cubic indium germanate (In2Ge2O7) in Fd-3m, no. 227; r²SCAN; vibrational contribution to the entropy at 50 K: 14 J/(mol K); vibrational contribution to the entropy at 100 K: 51 J/(mol K); vibrational contribution to the entropy at 200 K: 132 J/(mol K); vibrational contribution to the entropy at 298 K: 204 J/(mol K); vibrational contribution to the entropy at 600 K: 364 J/(mol K); vibrational contribution to the entropy at 1000 K: 497 J/(mol K)
Rh2O3(III)-type indium(III) oxide (In2O3); r²SCAN; vibrational contribution to the entropy at 50 K: 6.5 J/(mol K); vibrational contribution to the entropy at 100 K: 25.5 J/(mol K); vibrational contribution to the entropy at 200 K: 67.5 J/(mol K); vibrational contribution to the entropy at 298 K: 103.5 J/(mol K); vibrational contribution to the entropy at 600 K: 180.5 J/(mol K); vibrational contribution to the entropy at 1000 K: 242.0 J/(mol K) [experiment: In2O3 (cubic, Ia-3): standard entropy 104.2 J/(mol K) (298.15 K)]
rhombohedral MgO3Pt in R3c, no. 161; r²SCAN; vibrational contribution to the entropy at 50 K: 3.0 J/(mol K); vibrational contribution to the entropy at 100 K: 14.5 J/(mol K); vibrational contribution to the entropy at 200 K: 46.0 J/(mol K); vibrational contribution to the entropy at 298 K: 77.5 J/(mol K); vibrational contribution to the entropy at 600 K: 150.0 J/(mol K); vibrational contribution to the entropy at 1000 K: 210.0 J/(mol K)
ZnIn2Te2Se2 in C2; r²SCAN+rVV10; vibrational contribution to the entropy at 50 K: 53.2 J/(mol K); vibrational contribution to the entropy at 100 K: 125.3 J/(mol K); vibrational contribution to the entropy at 200 K: 228.2 J/(mol K); vibrational contribution to the entropy at 298 K: 294.0 J/(mol K); vibrational contribution to the entropy at 600 K: 413.7 J/(mol K); vibrational contribution to the entropy at 1000 K: 502.6 J/(mol K)
rhombohedral CdCs2O6Se2 in R-3m, no. 166; r²SCAN; vibrational contribution to the entropy at 50 K: 50 J/(mol K); vibrational contribution to the entropy at 100 K: 128 J/(mol K); vibrational contribution to the entropy at 200 K: 245 J/(mol K); vibrational contribution to the entropy at 298 K: 330 J/(mol K); vibrational contribution to the entropy at 600 K: 500 J/(mol K); vibrational contribution to the entropy at 1000 K: 635 J/(mol K)
rhombohedral KO2Tl in R-3m, no. 166; r²SCAN; vibrational contribution to the entropy at 50 K: 11.6 J/(mol K); vibrational contribution to the entropy at 100 K: 36.0 J/(mol K); vibrational contribution to the entropy at 200 K: 80.4 J/(mol K); vibrational contribution to the entropy at 298 K: 114.0 J/(mol K); vibrational contribution to the entropy at 600 K: 179.2 J/(mol K); vibrational contribution to the entropy at 1000 K: 229.2 J/(mol K)
cubic ordered Mg0.5Zn0.5Ag in Fm-3m, no. 225; r²SCAN; vibrational contribution to the entropy at 50 K: 13.2 J/(mol K); vibrational contribution to the entropy at 100 K: 33.8 J/(mol K); vibrational contribution to the entropy at 200 K: 62.6 J/(mol K); vibrational contribution to the entropy at 298 K: 81.4 J/(mol K); vibrational contribution to the entropy at 600 K: 115.4 J/(mol K); vibrational contribution to the entropy at 1000 K: 140.8 J/(mol K)
monoclinic CoCuF6Mg in C2/c, no. 15; r²SCAN+U; vibrational contribution to the entropy at 50 K: 10.8 J/(mol K); vibrational contribution to the entropy at 100 K: 45.9 J/(mol K); vibrational contribution to the entropy at 200 K: 129.6 J/(mol K); vibrational contribution to the entropy at 298 K: 198.9 J/(mol K); vibrational contribution to the entropy at 600 K: 342.0 J/(mol K); vibrational contribution to the entropy at 1000 K: 452.7 J/(mol K)
monoclinic Fe2LiN3Sr2 in C2/c, no. 15; r²SCAN; vibrational contribution to the entropy at 50 K: 12.0 J/(mol K); vibrational contribution to the entropy at 100 K: 48.8 J/(mol K); vibrational contribution to the entropy at 200 K: 122.4 J/(mol K); vibrational contribution to the entropy at 298 K: 181.6 J/(mol K); vibrational contribution to the entropy at 600 K: 304.8 J/(mol K); vibrational contribution to the entropy at 1000 K: 403.2 J/(mol K)
hexagonal CuInY in P-62m, no. 189; r²SCAN; vibrational contribution to the entropy at 50 K: 13.8 J/(mol K); vibrational contribution to the entropy at 100 K: 44.7 J/(mol K); vibrational contribution to the entropy at 200 K: 89.1 J/(mol K); vibrational contribution to the entropy at 298 K: 117.6 J/(mol K); vibrational contribution to the entropy at 600 K: 169.2 J/(mol K); vibrational contribution to the entropy at 1000 K: 207.0 J/(mol K)
cubic Ba4O3 in P-43m, no. 215; r²SCAN+rVV10; vibrational contribution to the entropy at 50 K: 47.6 J/(mol K); vibrational contribution to the entropy at 100 K: 110.6 J/(mol K); vibrational contribution to the entropy at 200 K: 203.0 J/(mol K); vibrational contribution to the entropy at 298 K: 266.0 J/(mol K); vibrational contribution to the entropy at 600 K: 383.6 J/(mol K); vibrational contribution to the entropy at 1000 K: 471.8 J/(mol K)
γ-ferric oxyhydroxide (FeO(OH)) in Cmc21, no. 36; r²SCAN+U+rVV10; vibrational contribution to the entropy at 50 K: 2.0 J/(mol K); vibrational contribution to the entropy at 100 K: 10.0 J/(mol K); vibrational contribution to the entropy at 200 K: 32.4 J/(mol K); vibrational contribution to the entropy at 298 K: 54.0 J/(mol K); vibrational contribution to the entropy at 600 K: 104.4 J/(mol K); vibrational contribution to the entropy at 1000 K: 147.6 J/(mol K) [experiment: standard entropy 65.08 J/(mol K) (at standard temperature, from the subambient heat capacity)]
trigonal AsGePSi in P3m1, no. 156; r²SCAN+rVV10; vibrational contribution to the entropy at 50 K: 10.4 J/(mol K); vibrational contribution to the entropy at 100 K: 32.0 J/(mol K); vibrational contribution to the entropy at 200 K: 73.6 J/(mol K); vibrational contribution to the entropy at 298 K: 106.4 J/(mol K); vibrational contribution to the entropy at 600 K: 170.8 J/(mol K); vibrational contribution to the entropy at 1000 K: 220.8 J/(mol K)
RbC4N5 in P21/c; r²SCAN; vibrational contribution to the entropy at 50 K: 37 J/(mol K); vibrational contribution to the entropy at 100 K: 86 J/(mol K); vibrational contribution to the entropy at 200 K: 157 J/(mol K); vibrational contribution to the entropy at 298 K: 210 J/(mol K); vibrational contribution to the entropy at 600 K: 328 J/(mol K); vibrational contribution to the entropy at 1000 K: 435 J/(mol K)
monoclinic Cs2HPO4·2H2O in P21/c, no. 14; r²SCAN; vibrational contribution to the entropy at 50 K: 50 J/(mol K); vibrational contribution to the entropy at 100 K: 116 J/(mol K); vibrational contribution to the entropy at 200 K: 213 J/(mol K); vibrational contribution to the entropy at 298 K: 284 J/(mol K); vibrational contribution to the entropy at 600 K: 445 J/(mol K); vibrational contribution to the entropy at 1000 K: 588 J/(mol K)
rhombohedral AgBiP2Se6 in R-3, no. 148; r²SCAN+rVV10; vibrational contribution to the entropy at 50 K: 82 J/(mol K); vibrational contribution to the entropy at 100 K: 179 J/(mol K); vibrational contribution to the entropy at 200 K: 313 J/(mol K); vibrational contribution to the entropy at 298 K: 402 J/(mol K); vibrational contribution to the entropy at 600 K: 569 J/(mol K); vibrational contribution to the entropy at 1000 K: 695 J/(mol K)
D019 Co3Pt; r²SCAN; vibrational contribution to the entropy at 50 K: 8.0 J/(mol K); vibrational contribution to the entropy at 100 K: 33.6 J/(mol K); vibrational contribution to the entropy at 200 K: 83.6 J/(mol K); vibrational contribution to the entropy at 298 K: 119.2 J/(mol K); vibrational contribution to the entropy at 600 K: 186.0 J/(mol K); vibrational contribution to the entropy at 1000 K: 236.4 J/(mol K)
monoclinic GeTe4Y2 in C2/m, no. 12; r²SCAN+rVV10; vibrational contribution to the entropy at 50 K: 56.7 J/(mol K); vibrational contribution to the entropy at 100 K: 139.3 J/(mol K); vibrational contribution to the entropy at 200 K: 247.8 J/(mol K); vibrational contribution to the entropy at 298 K: 315.0 J/(mol K); vibrational contribution to the entropy at 600 K: 436.1 J/(mol K); vibrational contribution to the entropy at 1000 K: 525.0 J/(mol K)
Sr2CoTaO6 in Fm-3m; r²SCAN+U; vibrational contribution to the entropy at 50 K: 13 J/(mol K); vibrational contribution to the entropy at 100 K: 53 J/(mol K); vibrational contribution to the entropy at 200 K: 137 J/(mol K); vibrational contribution to the entropy at 298 K: 208 J/(mol K); vibrational contribution to the entropy at 600 K: 359 J/(mol K); vibrational contribution to the entropy at 1000 K: 480 J/(mol K)
orthorhombic GeHfS3 in Pnma, no. 62; r²SCAN+rVV10; vibrational contribution to the entropy at 50 K: 22.0 J/(mol K); vibrational contribution to the entropy at 100 K: 55.5 J/(mol K); vibrational contribution to the entropy at 200 K: 115.0 J/(mol K); vibrational contribution to the entropy at 298 K: 158.5 J/(mol K); vibrational contribution to the entropy at 600 K: 241.0 J/(mol K); vibrational contribution to the entropy at 1000 K: 304.0 J/(mol K)
orthorhombic ClH2O2Sm in Pnma, no. 62; r²SCAN; vibrational contribution to the entropy at 50 K: 9.6 J/(mol K); vibrational contribution to the entropy at 100 K: 31.8 J/(mol K); vibrational contribution to the entropy at 200 K: 76.2 J/(mol K); vibrational contribution to the entropy at 298 K: 112.8 J/(mol K); vibrational contribution to the entropy at 600 K: 192.0 J/(mol K); vibrational contribution to the entropy at 1000 K: 256.8 J/(mol K)
KF·2H2O in Pmc21; r²SCAN+rVV10; vibrational contribution to the entropy at 50 K: 15.2 J/(mol K); vibrational contribution to the entropy at 100 K: 47.2 J/(mol K); vibrational contribution to the entropy at 200 K: 101.6 J/(mol K); vibrational contribution to the entropy at 298 K: 144.0 J/(mol K); vibrational contribution to the entropy at 600 K: 234.4 J/(mol K); vibrational contribution to the entropy at 1000 K: 312.0 J/(mol K) [experiment: standard entropy 150.6 J/(mol K) for KF(H2O)2 (298 K)]
Ag2SiO3 in P212121; r²SCAN; vibrational contribution to the entropy at 50 K: 23.4 J/(mol K); vibrational contribution to the entropy at 100 K: 57.0 J/(mol K); vibrational contribution to the entropy at 200 K: 111.6 J/(mol K); vibrational contribution to the entropy at 298 K: 153.0 J/(mol K); vibrational contribution to the entropy at 600 K: 240.6 J/(mol K); vibrational contribution to the entropy at 1000 K: 312.0 J/(mol K) [experiment: standard entropy 177.49 J/(mol K)]
trigonal CEr2N2O2 in P-3m1, no. 164; r²SCAN; vibrational contribution to the entropy at 50 K: 9.8 J/(mol K); vibrational contribution to the entropy at 100 K: 35.7 J/(mol K); vibrational contribution to the entropy at 200 K: 91.0 J/(mol K); vibrational contribution to the entropy at 298 K: 137.2 J/(mol K); vibrational contribution to the entropy at 600 K: 235.2 J/(mol K); vibrational contribution to the entropy at 1000 K: 317.1 J/(mol K)
monoclinic S2Se2Sn3 in C2/m, no. 12; r²SCAN+rVV10; vibrational contribution to the entropy at 50 K: 44.8 J/(mol K); vibrational contribution to the entropy at 100 K: 107.8 J/(mol K); vibrational contribution to the entropy at 200 K: 204.4 J/(mol K); vibrational contribution to the entropy at 298 K: 268.8 J/(mol K); vibrational contribution to the entropy at 600 K: 387.8 J/(mol K); vibrational contribution to the entropy at 1000 K: 476.0 J/(mol K)
monoclinic O3SnTa in C2, no. 5; r²SCAN; vibrational contribution to the entropy at 50 K: 16.0 J/(mol K); vibrational contribution to the entropy at 100 K: 42.0 J/(mol K); vibrational contribution to the entropy at 200 K: 86.5 J/(mol K); vibrational contribution to the entropy at 298 K: 122.0 J/(mol K); vibrational contribution to the entropy at 600 K: 197.5 J/(mol K); vibrational contribution to the entropy at 1000 K: 258.5 J/(mol K)
FeNbF6 in P-1; r²SCAN+U; vibrational contribution to the entropy at 50 K: 20.8 J/(mol K); vibrational contribution to the entropy at 100 K: 66.4 J/(mol K); vibrational contribution to the entropy at 200 K: 150.4 J/(mol K); vibrational contribution to the entropy at 298 K: 214.4 J/(mol K); vibrational contribution to the entropy at 600 K: 341.6 J/(mol K); vibrational contribution to the entropy at 1000 K: 440.8 J/(mol K)
Tl2Mn2O7 in Fd-3m; r²SCAN+U; vibrational contribution to the entropy at 50 K: 23 J/(mol K); vibrational contribution to the entropy at 100 K: 64 J/(mol K); vibrational contribution to the entropy at 200 K: 150 J/(mol K); vibrational contribution to the entropy at 298 K: 226 J/(mol K); vibrational contribution to the entropy at 600 K: 392 J/(mol K); vibrational contribution to the entropy at 1000 K: 525 J/(mol K)
monoclinic CoNa4O6Te in P2/c, no. 13; r²SCAN+U; vibrational contribution to the entropy at 50 K: 12 J/(mol K); vibrational contribution to the entropy at 100 K: 53 J/(mol K); vibrational contribution to the entropy at 200 K: 154 J/(mol K); vibrational contribution to the entropy at 298 K: 240 J/(mol K); vibrational contribution to the entropy at 600 K: 425 J/(mol K); vibrational contribution to the entropy at 1000 K: 571 J/(mol K)
orthorhombic CdSSe4Zn4 in Imm2, no. 44; r²SCAN; vibrational contribution to the entropy at 50 K: 49 J/(mol K); vibrational contribution to the entropy at 100 K: 134 J/(mol K); vibrational contribution to the entropy at 200 K: 270 J/(mol K); vibrational contribution to the entropy at 298 K: 361 J/(mol K); vibrational contribution to the entropy at 600 K: 530 J/(mol K); vibrational contribution to the entropy at 1000 K: 656 J/(mol K)
orthorhombic disilver trioxide (Ag2O3) in Fdd2, no. 43; r²SCAN; vibrational contribution to the entropy at 50 K: 8.0 J/(mol K); vibrational contribution to the entropy at 100 K: 28.5 J/(mol K); vibrational contribution to the entropy at 200 K: 69.5 J/(mol K); vibrational contribution to the entropy at 298 K: 104.5 J/(mol K); vibrational contribution to the entropy at 600 K: 180.0 J/(mol K); vibrational contribution to the entropy at 1000 K: 241.0 J/(mol K)
hexagonal AlMnNd3S7 in P63, no. 173; r²SCAN; vibrational contribution to the entropy at 50 K: 36 J/(mol K); vibrational contribution to the entropy at 100 K: 116 J/(mol K); vibrational contribution to the entropy at 200 K: 262 J/(mol K); vibrational contribution to the entropy at 298 K: 365 J/(mol K); vibrational contribution to the entropy at 600 K: 564 J/(mol K); vibrational contribution to the entropy at 1000 K: 714 J/(mol K)